{"compound": "scheelite-type zirconium silicate (ZrSiO4)", "expt.": "ZrSiO4 (zircon, I41/amd): linear thermal expansion coefficient 4.2 10⁻⁶/K (273 to 1273 K, mean over range), Grüneisen parameter 0.89 (from thermal expansion, bulk modulus and specific heat, from elastic constants), heat capacity 101 J/(mol K) (293 to 323 K), standard entropy 84 J/(mol K) (298 K)", "method": "PET-OMAD-S (machine-learned potential)", "lowest optical phonon at the zone centre (negative if imaginary) [cm⁻¹]": 192.9, "mean linear thermal expansion coefficient at 300 K [10⁻⁶/K]": 4.655, "mean Grüneisen parameter at 300 K": 1.139, "heat capacity at constant pressure at 300 K [J/(mol K)]": 100.98, "entropy at 298.15 K [J/(mol K)]": 80.46}
{"compound": "wurtzite BeO", "space_group": "P63mc", "expt.": "linear thermal expansion coefficient 7.5 10⁻⁶/K (100% pure), linear thermal expansion coefficient 7.1 10⁻⁶/K (in the basal plane, 301 to 525 K), linear thermal expansion coefficient 7.8 10⁻⁶/K (along c, 301 to 1022 K), Grüneisen parameter 1.27, heat capacity 25.76 J/(mol K) (300 K)", "method": "DFT (PBEsol)", "lowest optical phonon at the zone centre (negative if imaginary) [cm⁻¹]": 323.7, "mean linear thermal expansion coefficient at 300 K [10⁻⁶/K]": 4.342, "thermal expansion coefficient across the c axis at 300 K [10⁻⁶/K]": 4.518, "thermal expansion coefficient along the c axis at 300 K [10⁻⁶/K]": 3.989, "mean Grüneisen parameter at 300 K": 0.910, "heat capacity at constant pressure at 300 K [J/(mol K)]": 25.88}
{"compound": "Al3PN2", "space_group": "I-4m2, no. 119", "method": "DFT (PBEsol)", "lowest optical phonon at the zone centre (negative if imaginary) [cm⁻¹]": 172.3, "mean linear thermal expansion coefficient at 300 K [10⁻⁶/K]": 3.371, "mean Grüneisen parameter at 300 K": 0.653, "heat capacity at constant pressure at 300 K [J/(mol K)]": 107.10, "entropy at 298.15 K [J/(mol K)]": 90.30}
{"compound": "arsenopyrite (iron arsenic sulfide) (FeAsS)", "expt.": "linear thermal expansion coefficient 10.3 10⁻⁶/K (300 to 673 K, in situ synchrotron X-ray diffraction), heat capacity 70.17 J/(mol K) (arsenopyrite, 273 to 373 K, mean over 0-100 C), standard entropy 68.5 J/(mol K) (arsenopyrite, 298 K)", "method": "PET-OMAD-S (machine-learned potential)", "lowest optical phonon at the zone centre (negative if imaginary) [cm⁻¹]": 139.7, "mean linear thermal expansion coefficient at 300 K [10⁻⁶/K]": 7.433, "mean Grüneisen parameter at 300 K": 1.302, "heat capacity at constant pressure at 300 K [J/(mol K)]": 64.44, "entropy at 298.15 K [J/(mol K)]": 63.30}
{"compound": "wurtzite aluminum antimonide (AlSb)", "space_group": "P63mc, no. 186", "expt.": "AlSb (F-43m): linear thermal expansion coefficient 4.2 10⁻⁶/K (300 K), linear thermal expansion coefficient 4.88 10⁻⁶/K (300 K), Grüneisen parameter 0.6 (high-temperature value, thermal expansion), heat capacity 47 J/(mol K) (298 K); AlSb (sphalerite, F-43m): linear thermal expansion coefficient 4.2 10⁻⁶/K (300 K)", "method": "DFT (PBEsol)", "lowest optical phonon at the zone centre (negative if imaginary) [cm⁻¹]": 44.28, "mean linear thermal expansion coefficient at 300 K [10⁻⁶/K]": 3.463, "thermal expansion coefficient across the c axis at 300 K [10⁻⁶/K]": 3.300, "thermal expansion coefficient along the c axis at 300 K [10⁻⁶/K]": 3.788, "mean Grüneisen parameter at 300 K": 0.432, "heat capacity at constant pressure at 300 K [J/(mol K)]": 45.64}
{"compound": "AgCuAl2", "space_group": "P2/m, no. 10", "method": "DFT (PBEsol)", "lowest optical phonon at the zone centre (negative if imaginary) [cm⁻¹]": 103.7, "mean linear thermal expansion coefficient at 300 K [10⁻⁶/K]": 18.15, "mean Grüneisen parameter at 300 K": 2.280, "heat capacity at constant pressure at 300 K [J/(mol K)]": 97.60, "entropy at 298.15 K [J/(mol K)]": 132.60}
{"compound": "AlB2-type TaB2", "space_group": "P6/mmm", "system": "at 6 GPa", "expt.": "TaB2 (AlB2 type, P6/mmm) at ambient pressure: heat capacity 48.12 J/(mol K); TaB2 (P6/mmm) at ambient pressure: linear thermal expansion coefficient 8.4 10⁻⁶/K (293 to 1923 K), linear thermal expansion coefficient 5.85 10⁻⁶/K (polycrystal, in the basal plane, 298 to 1023 K, high-temperature X-ray diffraction), linear thermal expansion coefficient 7.14 10⁻⁶/K (polycrystal, along c, 298 to 1023 K, high-temperature X-ray diffraction)", "method": "DFT (PBEsol)", "lowest optical phonon at the zone centre (negative if imaginary) [cm⁻¹]": 427.6, "mean linear thermal expansion coefficient at 300 K [10⁻⁶/K]": 5.509, "thermal expansion coefficient across the c axis at 300 K [10⁻⁶/K]": 3.015, "thermal expansion coefficient along the c axis at 300 K [10⁻⁶/K]": 10.50, "mean Grüneisen parameter at 300 K": 1.857, "heat capacity at constant pressure at 300 K [J/(mol K)]": 49.50}
{"compound": "CaF2", "space_group": "Fm-3m", "system": "at 8 GPa", "expt.": "CaF2 (Fm-3m) at ambient pressure: Grüneisen parameter 1.7 (derived from expansion, compressibility and heat capacity), heat capacity 67.03 J/(mol K); CaF2 (fluorite, Fm-3m) at ambient pressure: linear thermal expansion coefficient 18.9 10⁻⁶/K, standard entropy 68.87 J/(mol K) (298.15 K)", "method": "DFT (PBE)", "lowest optical phonon at the zone centre (negative if imaginary) [cm⁻¹]": 290.0, "mean linear thermal expansion coefficient at 300 K [10⁻⁶/K]": 12.66, "mean Grüneisen parameter at 300 K": 1.560, "heat capacity at constant pressure at 300 K [J/(mol K)]": 65.19, "entropy at 298.15 K [J/(mol K)]": 63.48}
{"compound": "scheelite-type strontium tungstate (SrWO4)", "expt.": "linear thermal expansion coefficient 8.61 10⁻⁶/K (in the basal plane, 303.15 to 773.15 K, dilatometry along a), heat capacity 31.413 cal/(mol K) (298 K), standard entropy 138 J/(mol K) (tetragonal)", "method": "DFT (PBEsol)", "lowest optical phonon at the zone centre (negative if imaginary) [cm⁻¹]": 67.60, "mean linear thermal expansion coefficient at 300 K [10⁻⁶/K]": 11.77, "mean Grüneisen parameter at 300 K": 1.139, "heat capacity at constant pressure at 300 K [J/(mol K)]": 116.58, "entropy at 298.15 K [J/(mol K)]": 141.84}
{"compound": "half-Heusler niobium iron antimonide (NbFeSb)", "expt.": "linear thermal expansion coefficient 8 10⁻⁶/K (powder, 300 to 1073 K, high-temperature XRD in He)", "method": "PET-OMAD-S (machine-learned potential)", "lowest optical phonon at the zone centre (negative if imaginary) [cm⁻¹]": 203.1, "mean linear thermal expansion coefficient at 300 K [10⁻⁶/K]": 8.914, "mean Grüneisen parameter at 300 K": 1.894, "heat capacity at constant pressure at 300 K [J/(mol K)]": 70.11, "entropy at 298.15 K [J/(mol K)]": 87.69}
{"compound": "ordered Zn0.5Cd0.5Te", "space_group": "P-4m2, no. 115", "method": "DFT (PBEsol)", "lowest optical phonon at the zone centre (negative if imaginary) [cm⁻¹]": 44.62, "mean linear thermal expansion coefficient at 300 K [10⁻⁶/K]": 6.887, "mean Grüneisen parameter at 300 K": 0.725, "heat capacity at constant pressure at 300 K [J/(mol K)]": 48.64, "entropy at 298.15 K [J/(mol K)]": 88.82}
{"compound": "ordered Mg0.5Cd0.5Se", "space_group": "P3m1, no. 156", "method": "DFT (PBEsol)", "lowest optical phonon at the zone centre (negative if imaginary) [cm⁻¹]": 29.06, "mean linear thermal expansion coefficient at 300 K [10⁻⁶/K]": 3.581, "thermal expansion coefficient across the c axis at 300 K [10⁻⁶/K]": 4.224, "thermal expansion coefficient along the c axis at 300 K [10⁻⁶/K]": 2.295, "mean Grüneisen parameter at 300 K": 0.372, "heat capacity at constant pressure at 300 K [J/(mol K)]": 47.16}
{"compound": "Li2PtAl", "space_group": "F-43m", "method": "DFT (PBEsol)", "lowest optical phonon at the zone centre (negative if imaginary) [cm⁻¹]": 210.5, "mean linear thermal expansion coefficient at 300 K [10⁻⁶/K]": 14.24, "mean Grüneisen parameter at 300 K": 1.489, "heat capacity at constant pressure at 300 K [J/(mol K)]": 86.92, "entropy at 298.15 K [J/(mol K)]": 99.68}
{"compound": "L12 TiPd3", "space_group": "Pm-3m, no. 221", "method": "PET-OMAD-S (machine-learned potential)", "lowest optical phonon at the zone centre (negative if imaginary) [cm⁻¹]": 139.4, "mean linear thermal expansion coefficient at 300 K [10⁻⁶/K]": 12.39, "mean Grüneisen parameter at 300 K": 2.574, "heat capacity at constant pressure at 300 K [J/(mol K)]": 97.56, "entropy at 298.15 K [J/(mol K)]": 134.36}
{"compound": "InF3 (indium fluoride)", "space_group": "R-3c, no. 167", "expt.": "heat capacity 92 J/(mol K) (298 K)", "method": "PET-OMAD-S (machine-learned potential)", "lowest optical phonon at the zone centre (negative if imaginary) [cm⁻¹]": 102.9, "mean linear thermal expansion coefficient at 300 K [10⁻⁶/K]": 32.76, "thermal expansion coefficient across the c axis at 300 K [10⁻⁶/K]": 48.29, "thermal expansion coefficient along the c axis at 300 K [10⁻⁶/K]": 1.693, "mean Grüneisen parameter at 300 K": 0.640, "heat capacity at constant pressure at 300 K [J/(mol K)]": 87.52}
{"compound": "MoHfC2", "space_group": "P-3m1, no. 164", "method": "DFT (PBEsol)", "lowest optical phonon at the zone centre (negative if imaginary) [cm⁻¹]": 86.75, "mean linear thermal expansion coefficient at 300 K [10⁻⁶/K]": 6.237, "thermal expansion coefficient across the c axis at 300 K [10⁻⁶/K]": 3.959, "thermal expansion coefficient along the c axis at 300 K [10⁻⁶/K]": 10.79, "mean Grüneisen parameter at 300 K": 1.829, "heat capacity at constant pressure at 300 K [J/(mol K)]": 79.80}